Simulation summary

formula  symmetry  case  method  result  experiment
lithium niobate (LiNbO3)  Pnma  -  HSE06  volume per atom 10.5 Å³ per atom  LiNbO3 (R3c): volume 10.62 Å³/atom (293 K, diffraction)
FeK2F4  I4/mmm  -  r2SCAN+U+rVV10  calculated energy gap 2.96 eV  -
SnPd2  Pnma  pH: 7  a Pourbaix diagram (r2SCAN, with tabulated energies of ions and oxides)  ΔG_pbx (pH 7, 1.23 V) 1.87 eV/atom; atomic fraction lost to dissolution or gas evolution at pH 7 and 1.23 V (excluding O and H) 0.0 %; volume ratio of oxygen-containing solid products to the parent phase at pH 7 and 1.23 V 1.7  -
Co2CaO4  P21/m  -  r2SCAN+U  ρ 4.93 g/cm^3; energy relative to competing phases -38 meV per atom  -
Co2LiNaO4  R-3m  superlattice period 1 + 1  PBE  heat of formation -1.40 eV/atom  -
Ni3Re2Si  P63/mmc  -  r2SCAN  volume per atom 11.6 Å³ per atom  -
BaNa12K4  P-6m2  -  r2SCAN  volume per atom 48.9 Å³ per atom  -
TlK  R-3  NM calculation  r2SCAN  heat of formation -0.10 eV/atom  TlK (Cmce): formation enthalpy -13.5 kcal/mol (298 K)
TmAlF6  Imma  -  PBE  heat of formation -3.82 eV/atom  -
NiCo2Fe  I-4  -  r2SCAN  ρ 8.75 g/cm^3; energy relative to competing phases 120 meV per atom; cohesion energy 4.70 eV/atom; electronic density of states at the Fermi level N(EF) 0.87 per eV per atom  -
romarchite (tin monoxide)  -  atomically thin sheet, thickness of 2 layers  r2SCAN+rVV10  cleaving energy 0.52 J/m^2  -
Fe2Tl7O2Cl8  I4/mmm  -  r2SCAN  energy relative to competing phases 27 meV per atom; electronic density of states at the Fermi level N(EF) 0.08 per eV per atom  -